{"compound": "hexagonal YMoGe3", "space_group": "P63/mmc", "method": "DFT-r2SCAN", "energy above hull [meV/atom]": 135, "cohesive energy [eV/atom]": 4.64, "states at Fermi level [per eV per atom]": 0.29, "unenhanced Sommerfeld coefficient [mJ/(mol K²)]": 3.40, "density [g/cm³]": 7.08}
{"compound": "tetragonal LaY4Mg", "space_group": "P4/mmm", "method": "DFT-r2SCAN", "energy above hull [meV/atom]": 24, "cohesive energy [eV/atom]": 3.71, "states at Fermi level [per eV per atom]": 0.93, "unenhanced Sommerfeld coefficient [mJ/(mol K²)]": 13.14, "density [g/cm³]": 4.43}
{"compound": "MgHfGa2", "space_group": "P4/mmm", "method": "DFT-PBEsol", "lowest optical phonon at the zone centre (negative if imaginary) [cm⁻¹]": 125.7, "mean linear thermal expansion coefficient at 300 K [10⁻⁶/K]": 13.42, "thermal expansion coefficient across the c axis at 300 K [10⁻⁶/K]": 16.64, "thermal expansion coefficient along the c axis at 300 K [10⁻⁶/K]": 6.988, "mean Grüneisen parameter at 300 K": 1.676, "heat capacity at constant pressure at 300 K [J/(mol K)]": 96.72}
{"compound": "Sc2MgZrRh4", "space_group": "R-3m", "method": "DFT-r2SCAN", "energy above hull [meV/atom]": 13, "cohesive energy [eV/atom]": 5.60, "states at Fermi level [per eV per atom]": 0.26, "unenhanced Sommerfeld coefficient [mJ/(mol K²)]": 4.88, "density [g/cm³]": 7.81}
{"compound": "trigonal HfPd3Zn2", "space_group": "P-3m1", "method": "DFT-r2SCAN", "energy above hull [meV/atom]": 31, "cohesive energy [eV/atom]": 4.24, "states at Fermi level [per eV per atom]": 0.46, "unenhanced Sommerfeld coefficient [mJ/(mol K²)]": 6.42, "density [g/cm³]": 11.33, "formation energy with spin-orbit coupling [eV/atom]": -0.634}
{"compound": "CaCu3Ti4O12", "space_group": "Im-3", "method": "DFT-r2SCAN", "vibrational entropy (50 K) [J/(mol K)]": 14, "vibrational entropy (100 K) [J/(mol K)]": 70, "vibrational entropy (200 K) [J/(mol K)]": 222, "vibrational entropy (298 K) [J/(mol K)]": 360, "vibrational entropy (600 K) [J/(mol K)]": 662, "vibrational entropy (1000 K) [J/(mol K)]": 904, "observed": "standard entropy = 368.4 J/(mol K) (polycrystal, 298.15 K, low-temperature adiabatic and relaxation calorimetry)"}
{"compound": "monoclinic TiTa3Nb", "space_group": "C2/m", "method": "DFT-r2SCAN", "energy above hull [meV/atom]": 39, "cohesive energy [eV/atom]": 6.96, "states at Fermi level [per eV per atom]": 1.34, "unenhanced Sommerfeld coefficient [mJ/(mol K²)]": 15.85, "density [g/cm³]": 12.74, "formation energy with spin-orbit coupling [eV/atom]": 0.027}
{"compound": "monoclinic NiAl2Cl8", "space_group": "C2/c", "method": "r2SCAN+U+rVV10", "isochoric heat capacity (50 K) [J/(mol K)]": 80, "isochoric heat capacity (100 K) [J/(mol K)]": 154, "isochoric heat capacity (200 K) [J/(mol K)]": 219, "isochoric heat capacity (298 K) [J/(mol K)]": 244, "isochoric heat capacity (600 K) [J/(mol K)]": 266, "isochoric heat capacity (1000 K) [J/(mol K)]": 272}